{"compound": "Mg4ZnSe5", "space_group": "R3m", "system": "electrons", "method": "r²SCAN+SOC", "Seebeck coefficient S at T = 300 K and doping concentration 1e+18 cm⁻³ [uV/K]": -299, "Seebeck coefficient S at T = 300 K and doping concentration 1e+19 cm⁻³ [uV/K]": -127, "Seebeck coefficient S at T = 300 K and doping concentration 1e+20 cm⁻³ [uV/K]": -30}
{"compound": "Sn₄Au₃CaBa₂", "space_group": "P4̄m2, no. 115", "method": "DFT-r2SCAN", "CIE 1976 lightness": 76, "CIELAB a*": 2, "CIELAB b* (+ yellow, − blue)": 3, "metric chroma C*ab": 3}
{"compound": "Al₄GaRhSc", "space_group": "P4/mmm, no. 123", "method": "DFT-r2SCAN", "electronic DOS at the Fermi energy [per eV per atom]": 0.28}
{"compound": "AlGa₂InS₆(001) slab", "space_group": "C2/c, no. 15", "system": "6.2 Å film", "method": "DFT-r2SCAN", "E_vac − E_CBM [eV]": 4.20}
{"compound": "IrRhMgY", "space_group": "F4̄3m, no. 216", "method": "DFT-r2SCAN", "CIE 1976 lightness": 80, "CIELAB a*": 2, "CIELAB b* (+ yellow, − blue)": 9, "metric chroma C*ab": 9}
{"compound": "AlGaCu₂Se₂S₂(110) slab", "space_group": "C2, no. 5", "system": "outermost layer Se, subsurface Ga, from the bulk band edges", "method": "DFT-r2SCAN", "surface ionization potential [eV]": 5.37}
{"compound": "monoclinic Y₂MoO₆ (100) grown on cubic CeO₂ (110)", "method": "r²SCAN+rVV10 with HSE06 band edges", "valence band step from CeO₂ to Y₂MoO₆ [eV]": 0.766, "conduction band step from CeO₂ to Y₂MoO₆ [eV]": 0.619}
{"compound": "CuNi₂La", "space_group": "R3̄m, no. 166", "method": "DFT-r2SCAN", "ħω_p [eV]": 4.72, "root mean square (RMS) electron velocity on the Fermi surface [×10⁵ m/s]": 4.93, "resistivity–mean free path product (ρλ) [×10⁻¹⁶ Ω m²]": 11.2, "ωp,min [eV]": 3.01, "Drude plasma energy (maximum over directions) [eV]": 5.38, "ρλ product along the best axis [×10⁻¹⁶ Ω m²]": 8.77}
{"compound": "Sn₂Ti₂K₂O₇", "space_group": "P3̄m1, no. 164", "method": "DFT-r2SCAN", "Sn 5p orbital occupancy per atom": 1.3, "occupied Sn 5p band centre relative to the VBM [eV]": -2.92, "O 2p orbital occupancy per atom": 5.0, "occupied O 2p band centre relative to the VBM [eV]": -3.20}
{"compound": "Ga₃Rh", "space_group": "P4₂/mnm, no. 136", "method": "r²SCAN+SOC", "remark": "The undoped crystal's own electrons and holes change the coefficient by 10 μV/K or more up to 10²¹ per cm³ at 300 K, up to 10²¹ at 600 K and up to 10²¹ at 900 K, and the second set's often at heavier doping and lower temperature too. Those values, of which some even have their sign reversed, hang on the overlap, and on giving electrons and holes the same relaxation time. HSE06 gives these bands no gap", "undoped Seebeck coefficient at 300 K [uV/K]": 2, "undoped Seebeck coefficient at 600 K [uV/K]": -1, "undoped Seebeck coefficient at 900 K [uV/K]": -11}
{"compound": "RhBa₆O₂", "space_group": "P1̄, no. 2", "method": "r²SCAN+rVV10", "enthalpy of formation [eV/atom]": -1.26}
{"compound": "FeAl2Se3S", "space_group": "P1", "system": "at 300 K", "method": "DFT-r2SCAN", "phonon thermal conductivity [W/mK]": 7.2, "isotopically pure κph [W/mK]": 7.4, "lattice thermal conductivity κL for 100 nm grains [W/mK]": 3.6, "phononic thermal diffusivity [mm²/s]": 4.6, "CV/V [MJ/(m³ K)]": 1.58, "anharmonic phonon line width in % of frequency (heat-capacity-weighted average)": 0.98}
{"compound": "La2Ir3Pd2B4", "space_group": "Fmmm", "method": "DFT-r2SCAN", "spectral position of the reflectivity minimum [nm]": 460, "R_min at the reflectivity dip [%]": 37}
{"compound": "Cd4Te3Se", "space_group": "P-43m", "system": "interstitial Te", "method": "r²SCAN+rVV10 with HSE06 band edges", "double donor level (+2/+1) above Ev [eV]": 0.13, "double donor level (+2/+1) below Ec [eV]": 1.31, "donor level (+1/0) above Ev [eV]": 0.29, "donor level (+1/0) below Ec [eV]": 1.15}
{"compound": "crystalline MoNi on amorphous ZrO2 with 7 O/nm² between them", "method": "DFT-r2SCAN", "remark": "a learned potential made the glass", "Φm of the separated electrode [eV]": 5.121, "ideal work of separation with unrelaxed surfaces [J m-2]": 2.402}
{"compound": "hexagonal CdS (101̄0) grown on chalcopyrite AgInTe₂ (001)", "method": "r²SCAN+rVV10", "ideal work of separation [J m-2]": 0.391, "shortest distance across the interface [Å]": 2.55, "interfacial dipole shift [eV]": -0.340}
{"compound": "NiSO4", "space_group": "Cmcm", "method": "r²SCAN+U", "cell volume per atom [Å3/atom]": 10.7, "experiment": "volume 10.68 Å³/atom (diffraction)"}
{"compound": "Sn₄CuAu₂Co(112̄0) slab", "space_group": "P3m1, no. 156", "system": "6.2 Å film", "method": "DFT-r2SCAN", "mean NN distance [Å]": 2.590, "distance between the top and bottom atomic planes of the slab [Å]": 4.242, "minimum distance between any two atoms [Å]": 2.446}
{"compound": "CuMgCoF6", "space_group": "C2/c", "method": "DFT-HSE06", "computed E_gap [eV]": 3.25}
{"compound": "Hg2P2O7·2H2O", "space_group": "P-1", "system": "holes", "method": "HSE06+SOC", "remark": "The holes are so heavy that they may hop rather than move in bands, which the calculation assumes", "Seebeck coefficient S at T = 300 K and doping concentration 1e+18 cm⁻³ [uV/K]": 745, "Seebeck coefficient S at T = 300 K and doping concentration 1e+19 cm⁻³ [uV/K]": 547, "Seebeck coefficient S at T = 300 K and doping concentration 1e+20 cm⁻³ [uV/K]": 347, "Seebeck coefficient S at T = 300 K and doping concentration 1e+21 cm⁻³ [uV/K]": 139}
{"compound": "CuV2S4", "space_group": "Fd-3m", "system": "S 2p core level, reference: 2H-TaS2, in space group 194", "method": "DFT-r2SCAN", "BE relative to EF [eV]": 160.92, "ΔBE [eV]": 0.11, "initial-state term of the binding energy shift ΔEB [eV]": 0.36, "core-hole screening contribution to the binding energy shift [eV]": -0.25}
{"compound": "Ir₅Fe₂Mn", "space_group": "Pbam, no. 55", "method": "DFT-r2SCAN", "computed Eg (with SOC) [eV]": 0.00}
{"compound": "cubic InP (110) grown on tetragonal ZnSnAs₂ (110)", "method": "r²SCAN+rVV10", "work of separation W_sep [J m-2]": 1.63, "minimum film–substrate interatomic distance [Å]": 2.33, "potential step due to the interface dipole [eV]": -0.05}
{"compound": "PtRhNiGe", "space_group": "Fmmm, no. 69", "method": "DFT-r2SCAN", "cell volume per atom [Å3/atom]": 13.4}
{"compound": "Au₂Ag₂AsF(010) slab", "space_group": "Fdd2, no. 43", "system": "3.6 Å film", "method": "HSE06+BSE", "binding energy of the first direct exciton [eV]": 0.694, "lowest optically allowed excitonic transition energy [eV]": 1.416}
{"compound": "Er4Rh7Sb6", "space_group": "Im-3m", "method": "DFT-r2SCAN", "(1/ρ)(dρ/dT) at 300 K [% per K]": 0.35, "ρ(77 K) [μΩ·cm]": 15, "electrical resistivity ρ at 300 K of a 8 nm wire oriented along the most favourable of the three axes [μΩ·cm]": 110, "current-weighted carrier mean free path ℓ (300 K) [nm]": 3.2, "Drude scattering time τ at 300 K [fs]": 8.6, "electron thermal conductivity ke at 300 K (WF law) [W/mK]": 9.0}
{"compound": "fcc Cu (111)/orthorhombic SnS (100) interface", "method": "r²SCAN+rVV10 with HSE06 band edges", "remark": "this method failed a lab check: a barrier's change between two metals on one substrate", "ΦBp [eV]": 0.858}
{"compound": "Mn₄NiO₈", "space_group": "C2/m, no. 12", "system": "at 600 K", "method": "r²SCAN+U", "phonon thermal conductivity [W/mK]": 6.8, "isotopically pure κph [W/mK]": 6.8, "lattice thermal conductivity κL for 100 nm grains [W/mK]": 5.3, "phononic thermal diffusivity [mm²/s]": 2.0, "CV/V [MJ/(m³ K)]": 3.38, "anharmonic phonon line width in % of frequency (heat-capacity-weighted average)": 2.5}
{"compound": "rock-salt MgO (100) grown on antiperovskite K₃AuO (110)", "method": "r²SCAN+rVV10", "ideal work of separation [J m-2]": 0.403, "shortest distance across the interface [Å]": 2.07, "interfacial dipole shift [eV]": 2.91}
{"compound": "orthorhombic CaHfO3", "space_group": "Pnma", "method": "DFT-r2SCAN", "minimum matching area on GaN(0001) within 2% lattice mismatch [Å²]": 88, "ε_misfit on GaN(0001) (best simple lattice match) [%]": 11.0}
{"compound": "NaFePO4", "space_group": "Pnma", "method": "r²SCAN+U and HSE06", "band center of the strongest IR absorption [1/cm]": 1034, "IR intensity of the most intense mode [km/mol]": 942, "sum of infrared (IR) band intensities [km/mol]": 4344, "highest polar longitudinal optical phonon frequency [1/cm]": 1150}
{"compound": "VW8", "space_group": "I4/mmm", "system": "(110) surface, 19.9 Å film", "method": "DFT-PBEsol", "remark": "doubtful", "average DOS within approximately ±0.2 eV of the Fermi level [states/eV per atom]": 0.583}